Calculated properties

r²SCAN predicts that BaTaN₂ in P4/nmm, No. 129 has a largest atomic moment of 0.09 μB, a magnetisation of 0.07 T, a size of the spin polarisation at Fermi level of 35 % and a lead of parallel spins over the best other order of 5 meV per magnetic atom.
r²SCAN+rVV10 gives Pb2HgSn2Te5 in P4mm (at 4 GPa) a density of states within about 0.2 eV of the Fermi level of 0.266 states/eV per atom.
r²SCAN gives the zinc-blende BePo (331) surface (remark: may be polar) a surface energy of 0.53 J/m2.
rev-vdW-DF2 predicts that graphite (C) in P6₃/mmc, No. 194 (biaxial ε∥ = +2.4%, (0001) plane) has an elastic constant C44 of 18.32 GPa, an energy relative to the unstrained cell of 35.30 meV/atom, a mean in-plane stress, positive in tension of 26.56 GPa and a Poisson's ratio (Hill average) of 0.144. Experimentally, unstrained C (graphite, P63/mmc) has a C44 of 3.9 GPa (single crystal, basal-plane shear modulus) and a Poisson's ratio of 0.31 (polycrystal, 298 K, isotropic graphite, extrapolated to zero porosity).
r²SCAN+rVV10 gives AcRh3B in Pm-3m (remark: the magnetic order is undecided) a largest atomic moment of 0.21 μB, a magnetisation of 0.08 T, a size of the spin polarisation at Fermi level of 45 % and a lead of parallel spins over the best other order of 3 meV per magnetic atom.
r²SCAN+rVV10 predicts that PdSeIBr in P1̄, No. 2 has a volume of 27.6 Å³/atom.
PBE predicts that Ba3SiO in Pnma has a formation energy of -1.23 eV/atom.
WC predicts that w-BN in P63mc has a mean electron effective mass of 0.41 m_e.
PBEsol gives wurtzite ZnSe in P6₃mc, No. 186 a density of 5.370 g/cm³, a mean distance to the nearest neighbour of 2.437 Å, a lattice constant a of 3.973 Å, a lattice constant c of 6.530 Å and a mean distance from the Se site to its 4 nearest neighbours of 2.438 Å. When it is measured, the density is 5.26 g/cm³ (wurtzite, 300 K) and a = 3.98, c = 6.53 Å (wurtzite).
r²SCAN predicts that schiavinatoite (NbBO₄) has a density of 5.23 g/cm³, an energy above competing phases of -53 meV/atom and a cohesive energy of 6.80 eV/atom. In the lab, it shows a density of 5.27 g/cm³ (zircon type, X-ray density).
r²SCAN+D4 gives Ge₂HS₄Cl in P1, No. 1 a density of 2.80 g/cm³ and an energy above competing phases of 3 meV/atom.
r²SCAN+rVV10 gives Hg₃ZrSe₂Cl₆ in P2₁/c, No. 14 a net magnetic moment of 0.00 μB/atom.
PBEsol gives TiMoC in P3m1 (remark: doubtful: the cell is unstable against strain in DFT) an elastic constant C11 of 423.4 GPa, an elastic constant C12 of 160.7 GPa, an elastic constant C13 of 123.2 GPa, an elastic constant C33 of 415.7 GPa and an elastic constant C44 of 4.97 GPa.
r²SCAN gives Os₂VAl in P4/mmm, No. 123 a bulk modulus of 285 GPa.
revPBE predicts that fluorite-type NbH₂ in Fm3̄m, No. 225 has a volume of 7.9 Å³/atom. In the lab, NbH2 (Fm-3m) shows a volume of 7.92 Å³/atom (diffraction).
r²SCAN gives BaSrBe₂Si₂ in P6̄m2, No. 187 a net magnetic moment of 0.00 μB/atom.